Simulation summary

tetragonal Sn4Rh (110) surface [I41/acd, #142], 8.9 Å film | PBEsol | calculated band gap E_g 0.0 eV
CaPtF6 [C2/m] | HSE06 | calculated band gap E_g 4.9 eV
Y0.125Gd0.875NbO4 [C2/c, #15], disordered solid solution | r2SCAN | E_mix 0.3 meV/atom | interaction parameter Ω 0.017 eV per shared site | density 6.69 g/cm³ | excess volume relative to Vegard's law 0.0 %
orthorhombic PbNb6TaZr2 [Pmma, #51] | PBEsol | formation energy 0.0 eV per atom
HfPt3/GaAs(110) | r2SCAN | specific interfacial energy 1.13 J m-2
La2YRhAl3Si2 [Amm2], (010) surface, ending in La over Si | r2SCAN | outward displacement of the outermost La atoms relative to the slab centre -0.10 angstrom
triclinic C12H10Cl2HgN2O4 [P-1, #2] | r²SCAN+rVV10 | shortest H–O bond length 1.02 angstrom | shortest H–C bond length 1.08 angstrom | shortest C–O bond length 1.24 angstrom | shortest N–C bond length 1.33 angstrom | d_NN(C–C) 1.38 angstrom | shortest N–Hg bond length 2.42 angstrom
rhombohedral ordered GeTe0.8Se0.2 (11-20) surface [R3m, #160] | r²SCAN+rVV10 | surface formation energy 0.5 J m-2
tetragonal Ga4AgBa2Si3 [P-4m2, #115] | r2SCAN | average Bader charge of Ba 1.23 e | average Bader charge of Ag -0.53 e | average Bader charge of Ga -0.03 e | average Bader charge of Si -0.60 e
interface of In0.6875Al0.3125As0.375P0.625 with In0.125Al0.1875Ga0.6875As, coherently strained to (001)-oriented InP | HSE06+SOC | conduction band lineup (second layer measured from the first layer) -0.238 eV | valence band lineup (first layer measured from the second layer) -0.411 eV | calculated bandgap of the first layer 1.554 eV | calculated bandgap of the second layer 0.905 eV
tetragonal Li2KRbSe2 [P4mm, #99], -1.5% biaxial strain in the (110) plane | PBEsol | lowest optical phonon frequency at Γ (imaginary shown as negative) 77.51 1/cm | average electronic part of the relative permittivity 4.189 | zero-frequency electronic refractive index (directional average) 2.047
orthorhombic CoVP (001) surface [Pnma, #62], outermost layer V, subsurface P | r2SCAN | outward displacement of the outermost V atoms relative to the slab centre -0.09 angstrom
trigonal BiSrNaBr6 [P-31c, #163] | r²SCAN+rVV10 | modulus of the strontium nuclear quadrupole coupling e²Qq/h 12.4 MHz | highest nuclear quadrupole resonance frequency of strontium 2.07 MHz | principal component of the electric field gradient at the bismuth site 1.38 ×10²¹ V/m² | electric field gradient asymmetry η at the bismuth nucleus 0.00 | modulus of the bismuth nuclear quadrupole coupling e²Qq/h 14.0 MHz | highest nuclear quadrupole resonance frequency of bismuth 2.34 MHz
CaCoPt5Sb [P4/mmm], (112) surface | RPBE | E_ad of H using RPBE -0.54 eV | OH adsorption energy (RPBE) 0.02 eV | RPBE adsorption energy of H relative to that of OH -0.55 eV
trigonal AlAgCaF6 [P-31c, #163] | r2SCAN | ion-clamped dielectric constant 2.17 | refractive index n 1.47 | refractive index anisotropy (Δn) 0.030 | below-bandgap Fresnel reflectance 0.036 | electronic polarisability 8.34 Å³ per formula unit | largest ω_LO among the polar modes 663 1/cm
triclinic C28H26Mn2N4O10 [P-1, #2] | r²SCAN+rVV10 | mean Bader atomic volume of nitrogen 13.7 Å^3 | mean Bader atomic volume of hydrogen 5.4 Å^3 | mean Bader atomic volume of manganese 11.4 Å^3 | mean Bader atomic volume of carbon 9.3 Å^3 | mean Bader atomic volume of oxygen 16.7 Å^3
orthorhombic NpCuCsS3 [Cmcm, #63] | r²SCAN+rVV10 | volume 26 Å³ per atom [experiment: volume 25.55 Å³/atom (100 K, diffraction)]
Fm-3m Ag(100) on Pa-3 MgSe2(100) | r²SCAN+rVV10 | shortest interfacial contact distance 2.65 angstrom | interface dipole Δ -0.645 eV
rhombohedral Ni3CoTa2 [R-3m, #166] | r2SCAN | volume 13 Å³ per atom
In2O3(110) with a LiPb(11-20) overlayer | r²SCAN+rVV10 (remark: this method failed a lab check: work of separation) | ideal work of separation 1.78 J m-2
rhombohedral ordered InTe0.5Se0.5 [R3m, #160] | PET-OMat-S (machine-learned potential) | formation energy -0.3 eV per atom
orthorhombic NbSr3N3 [Cmcm, #63], on the lattice of Ca3NbN3 | PBEsol | electron band mass 0.68 mₑ
Sr2Ni3 [P-3m1] | r²SCAN+rVV10 | electronic DOS in a window of about ±0.2 eV centered on the Fermi energy 0.804 states/eV per atom
trigonal Si4CGe3 (11-20) surface [P3m1, #156], 9.2 Å film | HSE06 | calculated lowest direct bandgap 0.911 eV
tetragonal InPdIrSc [I-4m2, #119] | LDA (VWN) | calculated band gap E_g 0.0 eV
monoclinic CuY2S4 [P21/c, #14] | r2SCAN | convex hull distance ΔE_hull 60 meV/atom | atomisation energy per atom 5.17 eV per atom | density 4.43 g/cm³
Cu2MoBr6 [R-3], sheet, 1 layer | PBEsol+SOC | electronic DOS in a window of about ±0.2 eV centered on the Fermi energy 0.569 states/eV per atom | highest spin moment of any atom 1.832 Bohr magnetons | magnitude of the largest atomic orbital magnetic moment 0.076 Bohr magnetons
zinc-blende GaP [F-43m, #216], at 300 K | r2SCAN | 50% quantile of the κ_L-weighted phonon frequency distribution 69 1/cm | 90% quantile of the κ_L-weighted phonon frequency distribution 119 1/cm
rhombohedral HfCaAsP [R3m, #160] | r2SCAN | electronic DOS at the Fermi energy 0.11 per eV per atom
orthorhombic Bi2Se2S [Pnma, #62], Ni at the Bi position (Ni_Bi), site 4c at 0.01 0.25 0.17 | HSE06 (remark: further charges may be stable) | (+3/-1) level relative to the valence band maximum 0.76 eV | (+3/-1) level's depth below the conduction band minimum 0.77 eV | (-1/-2) level relative to the valence band maximum 0.93 eV | (-1/-2) level's depth below the conduction band minimum 0.61 eV
triclinic WBS4 [P1, #1] | HSE06+D3 | volume 18 Å³ per atom
tetragonal RuV2 [I4/mmm, #139] | r2SCAN | resistivity–mean free path product along the worst axis 9.47 ×10⁻¹⁶ Ω m²